mercury(I) fluoride (I4/mmm, no. 139)
functional: r2SCAN+D4
lattice constant a: 3.636 angstrom
length of lattice vector c: 10.986 angstrom
measured: a = 3.673, c = 10.884 Å

AuI$_7$ (P$\bar{1}$, no. 2)
functional: r2SCAN+rVV10 shifted to the HSE06 gap
calculated absorption onset energy minus bandgap: 0.15 eV
direct optical absorption onset E$_{onset}$ at 10 μm⁻¹: 1.28 eV
ideal solar conversion efficiency of a 0.5 micron thick PV cell without phonon-assisted absorption: 26.6 %

CaLa$_2$Ni$_3$Pt$_6$ (R$\bar{3}$m, no. 166)
functional: DFT-r2SCAN
magnitude of C$_Q$(La): 7.88 MHz
position of the highest-frequency peak in the lanthanum NQR spectrum: 1.69 MHz

Ge–Se–S glass (9 at.% Ge, 81 at.% Se and 10 at.% S)
functional: r2SCAN+rVV10
remark: a learned potential made the glass
mass density (ρ): 4.02 g/cm³

NiInO$_3$ (Cc, no. 9)
functional: r2SCAN+U
remark: the magnetic order is undecided
largest site-resolved magnetic moment: 1.13 μ_B
saturation magnetisation μ_0M_s: 0.07 T
unsigned degree of spin polarisation at E$_F$: 100 %
energy change from FM to the most stable non-FM ordering: -9 meV per magnetic atom

chromium mononitride (P6$_3$/mmc, no. 194), uniaxial [1$\bar{1}$00] strain of -3%
functional: DFT-r2SCAN
volume per atom: 7.9 Å3/atom
measured: unstrained CrN (Fm-3m): volume 8.92 Å³/atom (diffraction)

W$_2$IrPt (Cmmm, no. 65)
functional: DFT-PBEsol
softest optical mode frequency at q = 0 (negative if unstable): 82.76 1/cm
electron-phonon mass enhancement parameter λ: 0.502
electron MFP at 300 K: 8.251 nm

monoclinic La$_2$Si$_2$O$_7$(001) deposited on orthorhombic FeAs$_2$(010)
functional: r2SCAN+rVV10 with HSE06 band edges
valence band offset (film relative to the substrate): -2.87 eV
conduction band offset (film relative to the substrate): 2.75 eV

BaMo$_2$O$_4$ (Imma, no. 74)
functional: rSCAN
remark: doubtful: it includes the strain energy of another functional's geometry
formation energy per atom: -2.08 eV/atom

La2Zn3InGa4 (P-4m2)
functional: DFT-r2SCAN
electronic DOS at the Fermi energy: 0.27 per eV per atom

KInTe2 (I4/mcm)
functional: r2SCAN + SOC
remark: The undoped crystal's own electrons and holes change the coefficient by 10 μV/K or more up to 10¹⁸ per cm³ at 900 K, and the second set's often at heavier doping and lower temperature too. Those values hang on the gap, and on giving electrons and holes the same relaxation time. r2SCAN usually makes a gap too narrow. HSE06 gives these bands a gap of 1.58 eV
Seebeck coefficient S of the undoped material at 900 K: -392 μV K⁻¹

CsUO$_3$Cl (P2$_1$/m, no. 11)
functional: DFT-r2SCAN
root-mean-square displacement of cesium atoms along a at 298 K: 0.144 angstrom
√⟨u_b²⟩ of Cs at 298 K: 0.131 angstrom
rms displacement of Cs along c at 298 K: 0.170 angstrom
root-mean-square displacement of uranium atoms along a at 298 K: 0.107 angstrom
√⟨u_b²⟩ of U at 298 K: 0.076 angstrom
rms displacement of U along c at 298 K: 0.118 angstrom

Ba$_2$YGaS$_5$ (P$\bar{1}$, no. 2), CB electrons
functional: r2SCAN + SOC
Seebeck coefficient at 300 K and a carrier concentration of 1e+18 cm⁻³: -440 μV K⁻¹
Seebeck coefficient at 300 K and a carrier concentration of 1e+19 cm⁻³: -246 μV K⁻¹
Seebeck coefficient at 300 K and a carrier concentration of 1e+20 cm⁻³: -88 μV K⁻¹
Seebeck coefficient at 300 K and a carrier concentration of 1e+21 cm⁻³: -17 μV K⁻¹

two-layer pseudowollastonite (monocalcium silicate), (11$\bar{1}$) slab, top layer O, then SiO, O and Ca, from the bulk band edges
functional: DFT-r2SCAN
VBM depth below vacuum: 7.33 eV

CuZn$_3$InS$_5$ (P1, no. 1)
functional: DFT-HSE06
electronic dielectric constant: 5.66
refraction index: 2.38
optical anisotropy Δn: 0.036
reflectivity below the band gap: 0.167
α$_e$: 29.4 Å³ per formula unit

CdZnGe$_2$P$_4$ (I$\bar{4}$, no. 82), point defect Zn$_{\mathrm{Cd}}$, defect formation energy minimized over growth conditions
functional: r2SCAN with HSE06 band edges
ΔE$_f$(q = 0) with the Fermi energy at the VBM: -0.03 eV